Simulation summary

1. Be2Ge [Fm-3m, No. 225]: PET-OMAD-S (machine-learned potential) atomic volume 12.7 A^3/atom
2. FeN4 [P4/mmm, No. 123]: r2SCAN atomic volume 13.1 A^3/atom
3. ε-TiH2 [I4/mmm, No. 139]: PBEsol (remark: without LO-TO splitting) maximum zone-center phonon frequency (no LO-TO splitting) 1372 1/cm
4. MgZnSiO4 [Imma]: rigid-ion Morse (force field) minimum optical phonon frequency ω_min at the Γ point (imaginary modes negative) -143.2 1/cm
5. rutile GeO2 [P42/mnm], +4.5% biaxial strain in the (100) plane: optB86b-vdW atomic volume 9.9 A^3/atom; vs observed: unstrained GeO2 (P42/mnm): volume 9.26 Å³/atom (diffraction)
6. LiPb2Sn [Fm-3m]: PBEsol mass density 8.558 g/cc, avg. NN distance rNN 3.241 Å, unit-cell parameter a 7.484 Å, average Pb-site bond length (8 nearest neighbors) 3.241 Å
7. TiC on 1.8 nm HfO2 and 0.74 nm SiO2, cap plane with 1 Al, oxygen plane with 2 N, contact plane with 4 Hf: PBEsol interface lineup with HSE06 oxide band edges effective work function 4.26 eV
8. LaScIr4 [F-43m, No. 216]: r2SCAN mass density 14.71 g/cc, crystal binding energy relative to isolated atoms 6.80 eV per atom, DOS at EF 0.47 per eV per atom
9. ordered Cd0.5Hg0.5S [P3m1, No. 156], at 2 GPa: PBEsol atomic volume 24.4 A^3/atom
10. LiI [Fm-3m, No. 225]: r2SCAN low-frequency dielectric constant 18.6; vs observed: static permittivity 16.85
11. cotunnite SrF2: PBEsol ΔSCF estimate, scaled to measurement estimated E_abs (Ce³⁺, lowest 4f→5d) 4.98 eV
12. Zr5Si3C [P63/mcm]: a learned potential, quasi-harmonic to first order, on a structure that the potential relaxed and DFT didn't average linear thermal expansion coefficient at 300 K (machine-learning potential) 7.8 ppm/°C, average Grüneisen parameter at 300 K from a machine-learning potential 1.65, constant-volume temperature derivative of pressure at 300 K from a machine-learned force field 3.51 MPa/K, αa(300 K) from a machine-learned interatomic potential 2.4 ppm/°C, b-axis CTE at 300 K (ML potential) 2.4 ppm/°C, thermal expansion coefficient along the c axis at 300 K from a machine-learned potential 18.8 ppm/°C
13. CoAsP2 [Imm2, No. 44]: r²SCAN+rVV10 mass density 5.39 g/cc, ΔE vs. competing phases 27 meV/atom, crystal binding energy relative to isolated atoms 4.21 eV per atom, DOS at EF 0.01 per eV per atom
14. ordered Mg0.25Cd0.75O [Pmn21, No. 31]: HSE06 calculated direct gap Eg^dir 1.94 eV, mass density 5.87 g/cc, ΔE vs. competing phases 37 meV/atom
15. CaNi2Pt3 [P6/mmm, No. 191]: r²SCAN, from the Fermi surface directionally averaged Drude plasma energy 3.72 eV
16. fcc Ag, +1.5% biaxial strain in the (001) plane: EAM (force field) atomic volume 17.2 A^3/atom; vs observed: unstrained Ag (Fm-3m): volume 17.05 Å³/atom (293 K, diffraction)
17. CuTeSe [Pmn21]: PBEsol with the coupling to phonons γ 5.35 mJ/(mol K²)
18. fcc La [Fm-3m], -2% biaxial strain in the (001) plane: PBEsol N(E) within ~0.2 eV of EF 1.732 states/eV per atom, Fermi velocity averaged over the Fermi surface 4.841 10⁵ m/s, isotropically averaged Drude plasma energy 6.316 eV, ħω_p,ab 6.308 eV, Drude plasma energy ħω_p along the c axis 6.333 eV, ρ0λ averaged over transport directions 6.659 10⁻¹⁶ Ω m²
19. Cs3CrCl6 [P21/c]: PBE mass density 3.10 g/cc, ΔE vs. competing phases 20 meV/atom, crystal binding energy relative to isolated atoms 3.20 eV per atom
20. Zr on nitride planes Al·Al·Al·Al·Al·Al·Ga·Ga·Ga on GaN at −2% strain, In in channel plane 2: PBE (remark: planes in order from the GaN) sheet carrier density 8.98 10¹²/cm², averaged barrier height φ_avg 1.77 eV, minimum nitride-plane buckling Δz_min 0.61 Å, depth of the confined electron gas 3.86 Å, intersubband spacing 0.978 eV
21. HfOS [P4/nmm, No. 129]: r2SCAN E_form -2.75 eV per atom
22. ordered Ga0.8Al0.2N [Imm2, No. 44]: HSE06 calculated band gap 3.40 eV; vs observed: Ga0.8Al0.2N (alloy, P63mc): optical gap 3.88 eV (film, 298 K, n-type, on sapphire, transmission cut-off near 320 nm, optical transmission)
23. LaTh2PS4 [Pnma, No. 62]: r²SCAN+rVV10 E_form -2.17 eV per atom
24. CsBe3SeI5 [C2]: HSE06 calculated band gap 4.41 eV